Simulation summary

Y6N3SeS2 (C2/m) / r²SCAN / plasma frequency ωp 3.91 eV / rms band velocity at the Fermi level 5.67 ×10⁵ m/s / ρλ 19.2 ×10⁻¹⁶ Ω m² / smallest intraband plasma frequency 3.29 eV / maximum plasma frequency 4.25 eV / ρλ along the most favorable axis 16.9 ×10⁻¹⁶ Ω m²
Na2PbInCl5 (Cmc2_1) / r2SCAN+rVV10 / ΔE_hull 93 meV/atom / energy of cohesion 3.19 eV per atom / ρ 3.53 g/cm3 / formation energy E_f calculated with spin–orbit coupling (SOC) -1.538 eV per atom
CuGaTeSe (Cc), negative charge carriers (e⁻) / HSE06 + spin-orbit coupling / S (300 K, doping 1e+18 cm⁻³) -220 μV/K / S (300 K, doping 1e+19 cm⁻³) -75 μV/K / S (300 K, doping 1e+20 cm⁻³) -48 μV/K
Ti4Zr2CoRh5 (I4/mmm) / MACE-MPA-0 (machine-learned potential) / bulk modulus B 161 GPa
Ca2CrTa2O8 (P-1) / r2SCAN+U / chromium electric field gradient (Vzz) 2.19 ×10²¹ V/m² / EFG asymmetry (Cr) 0.61 / modulus of the chromium nuclear quadrupole coupling e²Qq/h 7.95 MHz / max. NQR freq. (Cr) 4.21 MHz
CsAg2ZrCl8 (P-1) / r2SCAN+rVV10 / Ag 4d contribution to N(EF) in states per eV per Ag atom 0.52 / Zr 4d contribution to N(EF) in states per eV per Zr atom 0.023 / Cl 3p contribution to N(EF) in states per eV per Cl atom 0.24
FePdTeO6 (P42nm) / r2SCAN+U shifted to the HSE06 gap / direct absorption edge (α = 10 μm⁻¹) 1.48 eV / maximum theoretical PV efficiency for a 0.5-micrometer-thick absorber (direct absorption only) 30.6 %
Al6Ge5 (R-3c) / r2SCAN + spin-orbit coupling (remark: The undoped crystal's own electrons and holes change the coefficient by 10 μV/K or more up to 10¹⁸ per cm³ at 600 K and up to 10¹⁹ at 900 K, and the second set's often at heavier doping and lower temperature too. Those values, of which some even have their sign reversed, hang on the gap, and on giving electrons and holes the same relaxation time. r2SCAN usually makes a gap too narrow. HSE06 gives these bands a gap of 0.78 eV) / intrinsic electrical conductivity in the a direction divided by the relaxation time at 300 K 2.5e-05 ×10¹⁸ per Ω m s / intrinsic electrical conductivity in the a direction divided by the relaxation time at 600 K 0.033 ×10¹⁸ per Ω m s / intrinsic electrical conductivity in the a direction divided by the relaxation time at 900 K 0.46 ×10¹⁸ per Ω m s / intrinsic electrical conductivity in the c direction divided by the relaxation time at 300 K 1.3e-05 ×10¹⁸ per Ω m s / intrinsic electrical conductivity in the c direction divided by the relaxation time at 600 K 0.017 ×10¹⁸ per Ω m s / intrinsic electrical conductivity in the c direction divided by the relaxation time at 900 K 0.28 ×10¹⁸ per Ω m s
Gd3Ni (Pnma) / r²SCAN / C11 82.9 GPa / C12 24.8 GPa / C13 31.0 GPa / C22 72.2 GPa / C23 32.7 GPa / C33 77.0 GPa
ordered Mg0.75Zn0.25S (Pmn2_1) / G0W0@r2SCAN (with r2SCAN's spin-orbit coupling added) / calculated min. direct gap (G0W0, incl. SOC) 5.05 eV / calculated Eg,dir − Eg (G0W0+SOC) 0.00 eV
SiNF (Pmn2_1), XPS F 1s signal, reference: LiF, in space group 225 / r²SCAN / BE shift 2.73 eV / core-level shift excluding final-state screening 3.28 eV / final-state part of the XPS binding energy shift -0.55 eV
Ag2In2GeSe6 (Cc), on the r2SCAN+rVV10 structure / HISS / calculated minimum vertical gap between the valence and conduction bands 1.73 eV; vs experimental value: band gap 1.62 eV (100 K, optical absorption edge)
CaPd2Sn2 (P4/nmm) / r²SCAN / wavelength of the dip in reflectivity 400 nm / reflectance at the dip 28 %
Ce2NiO2Se2 (P-4m2) / r²SCAN / nickel electric field gradient (Vzz) -0.67 ×10²¹ V/m² / EFG asymmetry (Ni) 0.00 / modulus of the nickel nuclear quadrupole coupling e²Qq/h 2.61 MHz / max. NQR freq. (Ni) 1.30 MHz / selenium electric field gradient (Vzz) 9.32 ×10²¹ V/m² / EFG asymmetry (Se) 0.97
PbIr4S8 (C2) / r2SCAN shifted to the HSE06 gap / refractive index extrapolated to infinite wavelength 3.68 / ion-clamped dielectric constant 13.5 / RI at 589 nm 4.36 / Δn(λ → ∞) 0.183 / birefringence at 589 nm 0.826 / direct absorption edge (α = 1 μm⁻¹) 1.26 eV
Ca2AuSb (Fm-3m), substitutional Ge impurity at the Sb site / r2SCAN+rVV10 with HSE06 band edges / (0/-) defect level above the top of the valence band 0.00 eV / (0/-) defect level below the bottom of the conduction band 0.36 eV
Cs3RuF6 (C2/m) / r²SCAN / Curie temperature 0.28 K / mean-field ordering temperature 0.37 K / Curie-Weiss temperature θCW 0.37 K / energy span of the magnon dispersion 0.35 meV / spin-wave stiffness coefficient 1.3 meV Å² / Aex 0.00 pJ/m
Y2MnC4 (Ibam) / r²SCAN (remark: the crystal is unstable) / energy liberated by reaction with solid Al 0.87 eV per Al atom
CuCrZrS4 (P2) / r²SCAN / electron effective mass along the b axis 0.98 m0 / electron effective mass in a direction tilted 9 degrees from the c axis 1.3 m0 / electron effective mass at 9° from the normal to the bc plane 2.4 m0
Cs6K3AlSb4 (P6_3/mmc), temp. 300 K / r2SCAN+rVV10 / median mean free path of heat carriers 15 nm / v_median of heat-carrying phonons 1.4 km s⁻¹ / κ-weighted median phonon relaxation time 8.7 ps
VSb (Pmma) / r2SCAN+rVV10 / average QTAIM atomic volume of V 12.2 Å^3 / average QTAIM atomic volume of Sb 28.0 Å^3
Nb7Mn4Pd2 (C2/m), double counting: fixed, bands: r2scan, kelvin: 600 / r2SCAN+DMFT at 600 K with a fixed double counting, paramagnetic / gap in the paramagnetic DMFT spectral function 0.0 eV / largest PM-state long-lived site magnetic moment along one axis calculated with DMFT 1.40 Bohr magnetons / maximum DMFT instantaneous local moment √⟨m_z²⟩ 2.47 Bohr magnetons
Cr3PtN (P-4m2), (101) surface, terminated by half a layer of Cr, with CrPtN beneath / r²SCAN / surface energy γ̄ (mean of top and bottom surfaces) 2.33 J/m2 / average isotropic surface stress (positive = tensile) 1.4 N/m
Y5Si4 (P2_1/c) / r²SCAN / average QTAIM atomic volume of Y 17.0 Å^3 / average QTAIM atomic volume of Si 31.7 Å^3
SrCa2Ga2Al2 (R-3m) / r²SCAN / Sr 4d contribution to N(EF) in states per eV per Sr atom 0.61 / Ca 3d contribution to N(EF) in states per eV per Ca atom 0.50 / Ga 4s contribution to N(EF) in states per eV per Ga atom 0.028 / Ga 4p contribution to N(EF) in states per eV per Ga atom 0.17 / Al 3p contribution to N(EF) in states per eV per Al atom 0.46
Cu2InBSe4 (I-42m), (001) surface / r²SCAN (remark: may be polar) / γ_surf 1.13 J/m2
BeCu2GeS4 (Ama2) / SevenNet-0 (machine-learned potential) / enthalpy of formation -0.50 eV per atom
Y2NiTiO6 (R3) / r2SCAN+U / AFM–PM transition temperature TN 6.6 K / mean-field ordering temperature 7.9 K / Curie-Weiss temperature θCW -5.5 K / energy span of the magnon dispersion 2.2 meV / highest magnon speed 1.2 km s⁻¹
Mg2Pd2AgZn5 (P4/mbm) / r²SCAN / worst-axis resistivity scaling figure of merit ρ0 × λ 14.4 ×10⁻¹⁶ Ω m²
ZrPt8 (I4/mmm) / r²SCAN / calculated band-gap energy 0.00 eV
Na2MgB4N4H20 (I4_1/a) / r²SCAN / volume per atom 8.7 Å3/atom; vs experimental value: volume 9.09 Å³/atom (298 K, diffraction)
C16H10Cl4O6Zn (P-1) / r2SCAN+rVV10 / rigidity modulus 6.2 GPa / E-modulus 16.4 GPa / Poisson's ratio (μ) 0.32 / ρ 1.94 g/cm3 / bulk modulus of elasticity 14.8 GPa / AU 1.8